crystal; symmetry; case; measured; method; remark; result
double perovskite Ca₂FeTaO₆; -; -; -; r2SCAN+U shifted to the HSE06 gap; -; "refractive index at long wavelengths 2.10; electronic permittivity 4.41; refractive index at 589 nm 2.17; birefringence at long wavelengths 0.011; birefringence at 589 nm 0.013; Abbe number 22"
Sr2CoIrO6; P-1; -; -; HSE; -; "electronic permittivity 6.64; refractive index 2.58; birefringence 0.205; reflectance below the gap 0.194; electronic polarisability 19.2 Å³ per formula unit"
triniobium octaiodide; P3m1; -; Nb3I8 (R-3m): volume 31.62 Å³/atom (diffraction); r2SCAN+D4; -; volume 33.5 Å³ per atom
Ca4CrN4; Pnma; (101) surface, no spin; -; r²SCAN; -; surface energy 0.81 J/m²
DyPtAl; Pnma; -; -; r²SCAN; -; "width of hyperbolic range 0.00 eV; mean interband ε2 from 800 to 2500 nm 38"
MgCoMn₃O₈; R3̄m; -; -; r2SCAN+U; -; "electron mass (in the ab plane) 1.7 m_e; electron mass (along c) 1.9 m_e"
Rb₄LaNp₃O₁₂; C2/m; -; -; r2SCAN+U; -; "nearest neighbours (Np–O) 1.95 Å; nearest neighbours (La–O) 2.38 Å; nearest neighbours (Rb–O) 3.08 Å"
Na2BiCrSe4; P2/m; -; -; r²SCAN; -; "energy above hull 64 meV/atom; cohesive energy 3.17 eV/atom; density 5.38 g/cm³; formation energy with spin-orbit coupling -0.877 eV/atom"
ZrTiSe; P4/nmm; -; -; r²SCAN; -; bulk modulus 85 GPa
Y₆ZnGa₂; Immm; -; -; r²SCAN; -; "nearest neighbours (Ga–Ga) 2.51 Å; nearest neighbours (Y–Ga) 2.88 Å; nearest neighbours (Y–Zn) 3.13 Å"
TaMo₂; I4/mmm; -; -; r²SCAN; -; "permittivity at 633 nm (ε1) -0.03; permittivity at 633 nm (ε2) 25"
SrAu2Zn4; P42/mnm; -; -; r²SCAN; -; states at Fermi level with spin-orbit coupling 0.34 per eV per atom
IrPt₃Zn₄; P4/mmm; -; -; r²SCAN; -; "colour CIELAB (L*) 81; colour CIELAB (a*) 3; colour CIELAB (b*) 6; colour CIELAB (C*) 7"
Ba2Cu2TeSF2; P4mm; holes; -; HSE06 with spin–orbit coupling; -; highest power factor over relaxation time (with a coefficient of at least 100 microvolt per K, 600 K) 16 ×10¹⁰ W/(m K² s)
Y₂ThRu₃; P3̄m1; -; -; r²SCAN; -; "mean Bader charge (Y) 1.55 e; mean Bader charge (Th) 1.31 e; mean Bader charge (Ru) -1.47 e"
ZrSiSb₂; Pm; -; -; r²SCAN; -; "nearest neighbours (Si–Sb) 2.60 Å; nearest neighbours (Zr–Si) 2.80 Å"
Cu₂GeO₃; Cmc2₁; -; -; r²SCAN; -; "density 5.42 g/cm³; energy above competing phases 153 meV/atom; cohesive energy 4.38 eV/atom"
CuPSe₄; C2/c; -; -; r2SCAN and r2SCAN+rVV10; -; static permittivity 11.4
aluminum triiodide; C2/m; -; -; diffusion Monte Carlo on cohesion (with LDA's fixed nodes, against r2SCAN); -; correction by diffusion Monte Carlo to the cohesive energy 0.08 eV per atom
Sr₂Ni; P1̄; -; -; vdW-DF-cx; -; calculated band gap 0.00 eV
Pd₁₂In₃Sb; P4/mmm; -; -; r²SCAN; -; states at the Fermi level 0.60 per eV per atom
Cu₆AuZn₁₂; R3̄; -; -; r²SCAN; -; "electrons per atom (filled shells, Cu 3d) 9.8; band centre from the Fermi level (filled shells, Cu 3d) -3.49 eV; electrons per atom (filled shells, Au 5d) 9.8; band centre from the Fermi level (filled shells, Au 5d) -5.72 eV; electrons per atom (filled shells, Zn 3d) 10; band centre from the Fermi level (filled shells, Zn 3d) -7.98 eV"
LaFeSi2; R-3m; -; -; r²SCAN; -; states at the Fermi level 0.49 per eV per atom
SrMgF4; Cmc21; -; -; r²SCAN; has imaginary modes; "most imaginary phonon frequency -17 cm-1; highest phonon frequency 575 cm-1; highest longitudinal phonon frequency at gamma 575 cm-1"
Sc₄AgInAl₂; R3̄m; -; -; r²SCAN; -; "interband ε2 (3 eV) 13; interband ε2 (5 eV) 7.2"
Zn₃PbTe₄; P4̄3m; at the lattice parameters of Cd₃PbTe₄; -; WC; doubtful: so small a gap may close between the k-points; calculated band gap 0.08 eV
Co5Ni; Cmmm; -; -; r²SCAN; -; "nearest neighbours (Co–Co) 2.47 Å; nearest neighbours (Co–Ni) 2.47 Å"
AgInTeS; Cc; F-on-S substitution (FS); -; r2SCAN+rVV10 with HSE06 band edges; -; "transition level above valence band (+1/-1) 0.93 eV; transition level below conduction band (+1/-1) 0.22 eV"
Y₃Ge₅(010) on top of Pd₂Si(101̄0); -; -; -; r2SCAN+rVV10; -; "shortest distance across 2.41 Å; contact potential -0.903 eV"
Hf₃Zr₂N₄; C2/m; -; -; r²SCAN; -; "density 10.91 g/cm³; energy above competing phases 41 meV/atom; cohesive energy 7.28 eV/atom; states at Fermi level 0.33 per eV per atom"
Li₂SrGeTe₄; I4̄2m; -; -; r2SCAN+rVV10 shifted to the HSE06 gap; -; "calculated onset above band gap 1.26 eV; onset of direct absorption at 10 per μm 2.67 eV; direct absorption at 589 nm 1.3 per μm; efficiency of an ideal solar cell 0.5 μm thick by direct absorption 8.3 %"
Rb₂LiPuBr₆; P2₁/c; -; -; r2SCAN+rVV10; -; "distance to the next valence band of its spin 0.00 eV; distance to the valence top of the other spin 1.75 eV"